## SrHfGeO₅ (C2/c, #15)
Boltzmann equation in the hybrid HSE06 results
off-diagonal fraction κ_OD/κ_L at 300 K from phonon Boltzmann transport at the HSE06 level: 13.05 %
HSE06 anisotropy ratio (max/min) of the lattice thermal conductivity at 300 K: 1.57
lowest principal lattice thermal conductivity κ_lat at T = 300 K with the HSE06 hybrid functional: 2.45 W/m-K
average frequency-normalised phonon broadening at 300 K at the HSE06 level: 3.0 %
average lattice thermal conductivity at 300 K from the Boltzmann transport equation (HSE06): 2.94 W/m-K

## Na₄AgCl₅ (sodium silver chloride) (R-3m, #166), (11-20) surface, 4.0-Å-thick slab
PBEsol results
calculated minimum direct band gap: 3.031 eV

## 4H-SiC(000-1) contacted by ScNi₂Ga
r2SCAN with HSE06 band edges results
remark: this method failed its lab check
n-type Schottky barrier: 1.13 eV
p-type Schottky barrier: 2.01 eV

## Mg-Ti-Pt compound Mg₃TiPt₂ (Fd-3m, #227)
r2SCAN results
mean Mg Bader volume: 7.4 Å³
mean Ti Bader volume: 9.9 Å³
mean Pt Bader volume: 37.4 Å³

## V-Mo-Ru compound V₃MoRu (C2/m, #12)
r2SCAN results
⟨q_Bader⟩(V): 0.66 e
⟨q_Bader⟩(Mo): -0.60 e
⟨q_Bader⟩(Ru): -1.40 e

## cubic CsPbCl3 (Pm-3m)
SevenNet-0 (machine-learned potential) results
cell volume per atom: 37.8 A^3/atom
experimental value: volume 35.22 Å³/atom (diffraction)

## CeCo₃B₂ (cerium cobalt boride) (P6/mmm, #191)
r2SCAN results
ħω_p (intraband, unscreened): 2.92 eV
energy of the lowest plasmon mode: 13.72 eV
solar absorptance α_s (opaque): 43 %
visible light transmittance of a 10 nm film: 17 %
average interband contribution to Im(ε) in the 800–2500 nm range: 34

## Ba₂GeO₄ (P2₁/m, #11)
r2SCAN shifted to the HSE06 gap results
n_∞: 1.79
high-frequency dielectric constant: 3.22
index of refraction n for 589 nm light: 1.82
zero-frequency electronic birefringence Δn(0): 0.043
birefringence at 589 nm: 0.045
Abbe value: 45
experimental value: Ba2GeO4 (orthorhombic, Pnma): refractive index 1.83 (at 589 nm, least principal value)

## Hf2ZrO6 (P42/mnm)
HSE06 results
calculated band gap E_g: 5.47 eV

## BaEu₆H₂Si₃B₆O₂₆ (P6mm, #183)
r2SCAN results
density of states effective mass for electrons: 14 m_0
N_c at 300 K: 1.3e+21 cm^-3
gap to the next-higher conduction band in the same spin channel: 0.00 eV
spin splitting between the conduction band edges: 3.88 eV
effective mass (holes): 8.7 m_0
valence-band density-of-states effective mass: 6.2 m_0

## KCuHgCl₅ (potassium copper mercury chloride) (C2/c, #15)
r2SCAN+U+rVV10 results
hull distance: 70 meV atom⁻¹
theoretical density: 3.79 g/cc
formation energy E_f calculated with spin–orbit coupling (SOC): -1.078 eV/atom

## LaScAl₂O₆ (lanthanum scandium aluminum oxide) (P4/mmm, #123), [100]–[001] shear strain: +1.5%
mBJ results
reciprocal of the direction-averaged inverse hole effective mass: 0.898 m_0

## CuIn₂AsS₂ (I-4m2, #119), at T = 300 K
r2SCAN results
frequency below which phonons contribute 50% of κ_L: 32 cm-1
frequency below which phonons contribute 90% of κ_L: 65 cm-1

## Cu6SnWSe8 (F-43m)
r2SCAN results
remark: without LO-TO splitting
maximum zone-center phonon frequency (no LO-TO splitting): 288 cm-1

## Al₅AsP₄ (Cmc2₁, #36)
r2SCAN+rVV10 results
theoretical density: 2.65 g/cc
energy relative to competing phases: 7 meV atom⁻¹
E_coh: 4.29 eV/atom

## Cs₄Sb₂O₅ (Cm, #8), n-type carriers
r2SCAN with spin–orbit coupling results
thermoelectric power (TEP) at 300 K with doping of 1e+18 per cubic centimetre: -588 μV/K
thermoelectric power (TEP) at 300 K with doping of 1e+19 per cubic centimetre: -392 μV/K
thermoelectric power (TEP) at 300 K with doping of 1e+20 per cubic centimetre: -213 μV/K
thermoelectric power (TEP) at 300 K with doping of 1e+21 per cubic centimetre: -89 μV/K

## Co2VSe4 (Cm)
r2SCAN results
elastic stiffness C11: 119 GPa
elastic stiffness C12: 49.2 GPa
elastic stiffness C13: 54.1 GPa
elastic stiffness C22: 143 GPa
elastic stiffness C23: 62.7 GPa
elastic stiffness C33: 163 GPa

## Mn₃Sb(PO₄)₄ (Pm, #6)
HSE06 results
calculated smallest valence-to-conduction band separation at the same k-point: 1.33 eV
calculated band gap in the presence of spin-orbit coupling: 1.25 eV

## TiSnO4 (Cmmm), (100) surface, ending in O over TiSnO2, from the bulk band edges
HSE06 results
surface ionisation energy: 9.32 eV

## L12 Pt₃Ag (Pm-3m, #221), dilute Si impurity
r2SCAN results
remark: it replaces Ag; with a chemical potential of -0.16 eV for the replaced atom
dissolution energy from the elemental solute: -1.25 eV

## full-Heusler Fe₂NbAl (Fm-3m, #225)
r2SCAN with spin–orbit coupling results
remark: The undoped crystal's own electrons and holes change the coefficient by 10 μV/K or more up to 10¹⁸ per cm³ at 600 K and up to 10²⁰ at 900 K, and the second set's often at heavier doping and lower temperature too. Those values hang on the gap, and on giving electrons and holes the same relaxation time
intrinsic carrier density at 300 K: 4.4e+14 cm^-3
intrinsic carrier density at 600 K: 7.6e+17 cm^-3
intrinsic carrier density at 900 K: 1.5e+19 cm^-3

## HgZnSeTe (Cc)
PET-OMAD-S (machine-learned potential) results
lowest zone-center optical phonon frequency (negative if imaginary): 26.84 cm-1

## Bi₄InS₇ (bismuth indium sulfide) (Cm, #8)
r2SCAN+rVV10 results
bulk resistivity times mean free path along the axis where the product is largest: 66.7 ×10⁻¹⁶ Ω m²

## Zr₂MoSn₂Se₁₀ (zirconium molybdenum tin selenide) (P3m1, #156)
HSE06 results
remark: doubtful: it includes the strain energy of another functional's geometry
formation energy: -0.80 eV/atom

## orthorhombic Ni₂Si(001) on top of rhombohedral GeTe(11-20)
r2SCAN+rVV10 results
minimum distance across the interface d_min: 2.29 Å
interface dipole barrier: -0.23 eV

## C-type Sc₂O₃, H interstitial next to O-site N
r2SCAN results
metastable charge-state transition level (4+/3+) referenced to the VBM: 0.22 eV
metastable charge-state transition level (3+/2+) referenced to the VBM: 0.58 eV
metastable charge-state transition level (2+/+) referenced to the VBM: 0.72 eV
metastable charge-state transition level (+/0) referenced to the VBM: 0.37 eV
metastable charge-state transition level (-/2-) referenced to the VBM: 2.71 eV

## Mg-Ir-Ag compound Mg₅IrAg₄ (P4/mmm, #123)
r2SCAN results
ω_p: 6.72 eV
root mean square (RMS) electron velocity on the Fermi surface: 10.2 ×10⁵ m/s
ρ_0λ product: 11.7 ×10⁻¹⁶ Ω m²
plasma frequency along the direction where it is lowest: 6.64 eV
largest intraband plasma frequency: 6.75 eV
product of resistivity and electron mean free path along the most favourable axis: 11.5 ×10⁻¹⁶ Ω m²

## Ta3P (P42/n)
r2SCAN results
first-neighbor distance r(Ta–P): 2.56 Å

## Sc-Ta-Ag compound ScTaAg₈ (P4/m, #83)
r2SCAN results
lowest zone-center optical phonon frequency (negative if imaginary): 81.37 cm-1

## Co-Ni compound Co₅Ni₄ (I4/mmm, #139), (1 0 0) surface, Co₂Ni termination above CoNi₂
r2SCAN results
work function Φ: 4.44 eV

## orthorhombic Ba2SiO4 (Pnma)
HSEsol results
calculated band gap E_g: 6.42 eV

## Ta₂WReP₄ (tantalum tungsten rhenium phosphide) (P-6m2, #187)
PBEsol results
lowest zone-center optical phonon frequency (negative if imaginary): 98.36 cm-1
ρ_ph(300 K) in the ab plane: 22.66 μΩ cm
e-ph resistivity at 300 K (I ∥ c): 29.40 μΩ cm
electron-phonon coupling strength λ: 0.328
average distance an electron travels between collisions at 300 K: 6.839 nm